Computed values

Task: estimate the BEEF-vdW result for hexagonal Al₃CuNiPdHf₃ (P6̄, hexagonal).
Answer: volume 16.6 Å³ per atom

Q: What does PBEsol give for Cd3Hg2Te5 (I-4m2)?
A: The volume is 34.3 Å³ per atom.

Q: What does r²SCAN give for orthorhombic Hg₅Ac₂ (Cmcm, orthorhombic)?
A: The volume is 28.3 Å³ per atom.

Q: What does r²SCAN give for TiV2CrC4 (R3m)?
A: The volume is 9.1 Å³ per atom.

Q: What does r²SCAN give for tetragonal Fe₃B (I4̄, tetragonal)?
A: The volume is 9.9 Å³ per atom.

Q: What does r²SCAN give for orthorhombic Ni₂MgY₂ (Immm, orthorhombic)?
A: The volume is 19.9 Å³ per atom.

Q: What does PBEsol give for BeZn2CdTe4 (Pm)?
A: The volume is 27.7 Å³ per atom.

Measurements on unstrained GaN (P63mc) find a volume of 11.52 Å³/atom (diffraction).
Q: What does AM05 give for GaN (under biaxial strain of +2% in the (112̄0) plane)?
A: The volume is 11.7 Å³ per atom.

Task: estimate the r2SCAN+D3(BJ) result for C6H6N2O2Se (P-1).
Answer: volume 10.6 Å³ per atom

Task: estimate the r²SCAN result for CaFe4Al6Si2 (Immm).
Answer: volume 14.0 Å³ per atom

Q: What does r²SCAN give for tetragonal Ag₇MgSr₂ (P4̄m2, tetragonal)?
A: The volume is 23.4 Å³ per atom.

Q: What does r2SCAN+D3(BJ) give for La2PbI2 (R-3m) (+0.5% biaxial strain in the (001) plane)?
A: The volume is 40.8 Å³ per atom.

Q: What does r2SCAN+rVV10 give for orthorhombic ZrMnBa₂Se₅ (Cmc2₁, orthorhombic)?
A: The volume is 28.1 Å³ per atom.

Q: What does PBEsol give for rhombohedral Al₂Mn₂V₃ (R3̄m, rhombohedral)?
A: The volume is 12.5 Å³ per atom.

Experiment gives BaRuO3 (R-3m) a volume of 13.78 Å³/atom (diffraction).
Q: What does r²SCAN give for 6H-BaRuO3 (P63/mmc)?
A: The volume is 13.4 Å³ per atom.

Q: What does r²SCAN give for Heusler AlTaNi₂?
A: The volume is 13.1 Å³ per atom.

Q: What does PBEsol give for triclinic RbCs₃As₄H₄ (P1, triclinic) (P = 1 GPa)?
A: The volume is 24.7 Å³ per atom.

Task: estimate the r²SCAN result for VMoPt2 (Cmmm).
Answer: volume 14.8 Å³ per atom

Q: What does r²SCAN give for tetragonal Ni₁₄GeSi (P4/mmm, tetragonal)?
A: The volume is 10.7 Å³ per atom.

Task: estimate the PBEsol result for tetragonal Mo₃Zr₄ (I4/mmm, tetragonal).
Answer: volume 18.7 Å³ per atom

Q: What does r2SCAN+D3(BJ)-ATM give for orthorhombic LiScBaSSe₂ (Cmcm, orthorhombic) (under biaxial strain of +1% in the (100) plane)?
A: The volume is 23.5 Å³ per atom.

Q: What does r²SCAN give for tetragonal Zn₂K₃Cl₂F₅ (I4/mmm, tetragonal)?
A: The volume is 16.7 Å³ per atom.

Q: What does r2SCAN+U give for trigonal VNiAsO₆ (P3̄1c, trigonal)?
A: The volume is 9.9 Å³ per atom.

Experimentally, SiBr4 (P21/c) at ambient pressure has a volume of 33.91 Å³/atom (147 K, diffraction).
Q: What does rVV10 give for tetragonal SiBr₄ (I4̄2m, tetragonal) (P = 1 GPa)?
A: The volume is 30.1 Å³ per atom.

Q: What does PET-OMAD-S (machine-learned potential) give for hexagonal CuRu₂ (P6₃/mmc, hexagonal)?
A: The volume is 13.0 Å³ per atom.

Q: What does r²SCAN give for cubic Co₄MgSc (F4̄3m, cubic)?
A: The volume is 13.4 Å³ per atom.

Q: What does r²SCAN give for trigonal ScCuO (P3, trigonal)?
A: The volume is 13.2 Å³ per atom.

Task: estimate the r²SCAN result for cubic InAg₂Ca (Fm3̄m, cubic).
Answer: volume 21.5 Å³ per atom

Task: estimate the r²SCAN result for tetragonal InAlO₂ (I4mm, tetragonal) (uniaxial [110] strain of -1%).
Answer: volume 14.9 Å³ per atom

Experimentally, unstrained Al2ZnSe4 (I-4) has a volume of 23.58 Å³/atom (diffraction).
Q: What does HISS give for tetragonal Al₂ZnSe₄ (I4̄2m, tetragonal) (under biaxial strain of -1% in the (110) plane)?
A: The volume is 23.4 Å³ per atom.

Task: estimate the HSE06 result for tetragonal MnRb₂I₄ (I4/mmm, tetragonal).
Answer: volume 44.3 Å³ per atom

Q: What does r²SCAN give for orthorhombic GaCaF₅ (Immm, orthorhombic)?
A: The volume is 14.4 Å³ per atom.